DFT results

Crystal & Symmetry & System & Functional & Result & experimental value \\
\hline
Y0.75Sc1.25O3 & Ia-3 & random alloy & HSE06 hybrid DFT & theoretical band gap with SOC 5.78 eV; theoretical smallest direct band-gap energy E$_{g}$,dir 5.81 eV & - \\
monoclinic Pd$_{8}$PtGe$_{2}$ & C2/m, No. 12 & - & r2SCAN meta-GGA & theoretical band gap with SOC 0.00 eV & - \\
TiSe$_{0.062}$O$_{1.938}$ & Pbca, No. 61 & substitutionally disordered alloy & HSE06 hybrid DFT & theoretical band gap with SOC 2.11 eV & - \\
monoclinic Lu$_{15}$ScO$_{16}$Se$_{8}$ & Cm, No. 8 & - & r2SCANh & theoretical band gap with SOC 2.91 eV; volumetric mass density 9.18 g/cm³; decomposition energy (negative if stable) 7 meV per atom & - \\
Ta2Fe & I4/mmm & - & r2SCAN meta-GGA & theoretical band gap with SOC 0.00 eV & - \\
hexagonal Y$_{2}$CTe & P6$_{3}$/mmc, No. 194 & - & HSE06 hybrid DFT & theoretical band gap with SOC 0.00 eV & - \\
trigonal Sn$_{4}$AsTe$_{7}$ & P$\bar{3}$m1, No. 164 & - & r2SCAN+rVV10 & theoretical band gap with SOC 0.00 eV & - \\
rhombohedral ThTcI & R$\bar{3}$m, No. 166 & - & r2SCAN+rVV10 & theoretical band gap with SOC 0.00 eV & - \\
monoclinic BiPdIn$_{2}$S$_{6}$ & P2$_{1}$/m, No. 11 & - & HSE06 hybrid DFT & theoretical band gap with SOC 0.00 eV & - \\
Ru5AuAl6 & Immm & - & r2SCAN meta-GGA & theoretical band gap with SOC 0.00 eV & - \\
monoclinic Ru$_{2}$GeSi & P2$_{1}$, No. 4 & temperature: 600, carriers: holes, doping: 19 & r2SCAN meta-GGA & theoretical band gap with SOC 0.12 eV & RuSi0.5Ge0.5 (alloy, P213): band gap = 0.2 eV (electrical transport) \\
orthorhombic Mg$_{2}$Sn$_{5}$ & Pmmn, No. 59 & - & r2SCAN meta-GGA & theoretical band gap with SOC 0.00 eV & - \\